Calculated properties

Formula	Space group	Case	Method	Result	observed
CoPt3Se8	P-3m1	-	r2SCAN+rVV10	formation energy from the elements -0.42 eV/atom	-
rock-salt CTa	-	under 4 GPa pressure	r2SCAN	total EPC strength λ 0.944; 300 K electron mean free path 3.832 nm	CTa (rock salt, Fm-3m) at ambient pressure: electron–phonon coupling constant 0.65 (powder, by McMillan's formula, specific heat and Tc with McMillan formula)
O5V2	P4/nmm	-	derived from perturbation theory for the dielectric response (r2SCAN)	refractive index for light polarised along the slowest principal axis 2.51; largest principal value of Z*(V) 8.46 e	-
C6Si5Zr	P3m1	-	LDA	formation energy from the elements -0.12 eV/atom	-
BeLiO4P	Cc	-	HSE06	atomic volume 10.0 A^3/atom	-
AlScZn	Imma	-	linear response in PBEsol	λ 0.36	-
BaNb2O5	Pmma	-	r2SCAN	lowest principal plasma energy 3.26 eV; solar absorptance of a flat surface 49 %; ratio of the two largest principal plasma energies (smaller/larger) 0.95	-
H5Rb2Rh	Fmm2	-	r2SCAN	atomic volume 20.2 A^3/atom	-